Experiment gives unstrained MgSiO3 (enstatite, Pbca) a band gap of 8.8 eV (300 K, normal-incidence specular reflectance).
Task: estimate the HSE06@PBE result for MgSiO3 ilmenite (+1% uniaxial strain along [0001]).
Answer: computed bandgap energy 7.9 eV

Q: What does r2SCAN give for NaMgBO3 (C2/c)?
A: The computed bandgap energy is 4.6 eV.

Task: estimate the r2SCAN+rVV10 result for HfBeB (P-6m2).
Answer: computed bandgap energy 0.0 eV

Task: estimate the HSE06 result for Ca(ClO2)2 (Ccce).
Answer: computed bandgap energy 4.2 eV

Task: estimate the HSE06 result for Na3LaAl2P4 (P2/c).
Answer: computed bandgap energy 2.0 eV

Task: estimate the r2SCAN result for Cs2LiIrF6 (Fm-3m).
Answer: computed bandgap energy 2.8 eV

Task: estimate the HSE03 result for Al5P2As3 (R3m).
Answer: computed bandgap energy 1.9 eV

Task: estimate the r2SCAN result for La2PtAs (I41/amd).
Answer: computed bandgap energy 0.0 eV

Q: What does HSE06 give for KMgCl3 (Pnma)?
A: The computed bandgap energy is 6.3 eV.

Task: estimate the HSE06@PBE result for Al4InGa3N8 (P-4).
Answer: computed bandgap energy 3.5 eV

Task: estimate the PBE+D3(BJ) result for GeSiC2 (P-6m2) (-1% uniaxial strain along [1-100]).
Answer: computed bandgap energy 1.4 eV

Q: What does r2SCAN give for CrV2AsSe2 (Cmcm)?
A: The computed bandgap energy is 0.0 eV.

When MgSe (zinc blende, F-43m) at ambient pressure is measured, the band gap is 4.05 eV (300 K).
Task: estimate the GW (G0W0 from PBE) result for wurtzite MgSe (P63mc) (at 4.5 GPa).
Answer: computed bandgap energy 4.4 eV

Task: estimate the PBE result for CsSn2Cl5 (I4/mcm).
Answer: computed bandgap energy 3.1 eV

When BN (F-43m) is measured, the band gap is 6.4 eV (zincblende, 300 K, indirect).
Q: What does GW (G0W0 from PBE) give for BN (F-43m)?
A: The computed bandgap energy is 6.1 eV.

Task: estimate the PBE0 result for LiCdPS4 (I-4).
Answer: computed bandgap energy 4.7 eV

Task: estimate the MS2 result for Li2ZnGe (F-43m).
Answer: computed bandgap energy 0.0 eV

Q: What does HSE06 give for Li2CP2 (I4/mmm)?
A: The computed bandgap energy is 1.5 eV.

Q: What does r2SCAN0 give for MgZrF6 (P-31c)?
A: The computed bandgap energy is 10.6 eV.

Q: What does HSE06 give for PdSeO4 (C2/c)?
A: The computed bandgap energy is 3.3 eV.

Q: What does HSE06 give for BaPb2F6 (I4/mmm)?
A: The computed bandgap energy is 5.4 eV.

Q: What does HSE06 give for Cd2Cl3 (C2/m)?
A: The computed bandgap energy is 3.1 eV.

When SnTe (Fm-3m) is measured, the band gap is 0.3 eV (NaCl type).
Q: What does PBE0 give for rock-salt SnTe (remark: doubtful: the run may have ended in a false, metastable or unconverged electronic or spin state)?
A: The computed bandgap energy is 0.5 eV.

Experimentally, PbF2 (Fm-3m) has a band gap of 5.0 eV (cubic).
Task: estimate the PBEsol result for cubic PbF2.
Answer: computed bandgap energy 4.2 eV

Task: estimate the r2SCAN+U result for RbFeO2 (Ima2).
Answer: computed bandgap energy 3.7 eV

When LiGaSe2 (I-42d) is measured, the band gap is 3.4 eV (powder, optical band gap).
Task: estimate the r2SCAN result for chalcopyrite LiGaSe2.
Answer: computed bandgap energy 2.7 eV

Task: estimate the HSE06 result for GaSnSbO6 (P312).
Answer: computed bandgap energy 2.9 eV

Task: estimate the r2SCAN+rVV10 result for Ca3H4(CN2) (R-3m).
Answer: computed bandgap energy 1.9 eV

Task: estimate the r2SCAN result for Al2TeO6 (P-31m).
Answer: computed bandgap energy 2.5 eV

Task: estimate the r2SCAN+rVV10 result for SrNi2Sb2 (I4/mmm).
Answer: computed bandgap energy 0.0 eV

Q: What does HSE06 give for NaLiBa2F6 (Fm-3m)?
A: The computed bandgap energy is 8.5 eV.

Q: What does HSE06 give for cubic perovskite CsMgF3?
A: The computed bandgap energy is 9.1 eV.